{"compound": "K2AlNbO5", "space_group": "P63/mmc", "method": "DFT (r2SCAN)", "ρ_calc [g/cm3]": 3.56, "cohesion energy [eV per atom]": 5.66}
{"compound": "orthorhombic VNa3O4", "space_group": "Pmn21, orthorhombic", "method": "DFT (r2SCAN)", "static relative permittivity": 5.0}
{"compound": "face-centered cubic Li", "system": "ε_biax = +3.6% in the (110) plane", "method": "SevenNet-l3i5 (machine-learned potential)", "mean atomic volume [A^3/atom]": 21.1, "experiment": "unstrained Li (Fm-3m): volume = 21.35 Å³/atom (diffraction)"}
{"compound": "tetragonal ordered Ba0.5Sr0.5CuO2", "space_group": "I4/mmm, tetragonal", "method": "DFT (PBE)", "mean atomic volume [A^3/atom]": 14.6}
{"compound": "WRuN", "space_group": "P4/nmm", "method": "PET-OMAD-S (machine-learned potential)", "Voigt–Reuss–Hill shear modulus [GPa]": 132.8, "aggregate Young's modulus Y (VRH) [GPa]": 350.7, "elastic constant C11 [GPa]": 644.0, "elastic constant C12 [GPa]": 216.5, "elastic constant C13 [GPa]": 189.8, "elastic constant C33 [GPa]": 485.4}
{"compound": "trigonal RuMnYO6", "space_group": "P-31c, trigonal", "method": "DFT (r2SCAN)", "largest atomic magnetic moment [Bohr magnetons]": 2.46, "saturation magnetization [T]": 0.00, "energy of the lowest non-ferromagnetic order relative to the ferromagnetic state [meV per magnetic atom]": -45}
{"compound": "tetragonal CoMn2", "space_group": "I4/mmm, tetragonal", "method": "DFT (PBE)", "mean atomic volume [A^3/atom]": 11.3}
{"compound": "rhombohedral HfMgH4", "space_group": "R-3m, rhombohedral", "method": "DFT (PBEsol)", "degree of current spin polarization (negative when minority-spin dominated) [%]": 0.0}
{"compound": "triclinic CrBe2F6", "space_group": "P-1, triclinic", "method": "r²SCAN+U", "formation energy per atom [eV per atom]": -3.21}
{"compound": "cubic TaTl3Se4", "space_group": "I-43m, cubic", "method": "DFT (r2SCAN)", "mean atomic volume [A^3/atom]": 31.7}
{"compound": "cubic Ga3CdSb4", "space_group": "P-43m, cubic", "method": "DFT (r2SCAN)", "formation energy per atom [eV per atom]": -0.14}
{"compound": "trigonal SnCuIrSb", "space_group": "P3m1, trigonal", "method": "DFT (r2SCAN)", "formation energy per atom [eV per atom]": -0.16}